{"formula": "GaTe₀.₁₁₄Se₀.₈₈₆", "sg": "P6₃/mmc", "case": "randomly substituted solid solution", "xc": "HSE06", "computed band gap [eV]": 1.81}
{"formula": "Mg1 O20 P4 V4", "sg": "P1", "xc": "HSE06", "computed band gap [eV]": 1.60}
{"formula": "silver subfluoride (Ag2F)", "sg": "P-3m1", "xc": "SCAN", "computed band gap [eV]": 0.00, "measured": "band gap 0 eV (a metal, no gap)"}
{"formula": "B1 Mn3", "sg": "Pnma", "xc": "PBEsol", "computed band gap [eV]": 0.00}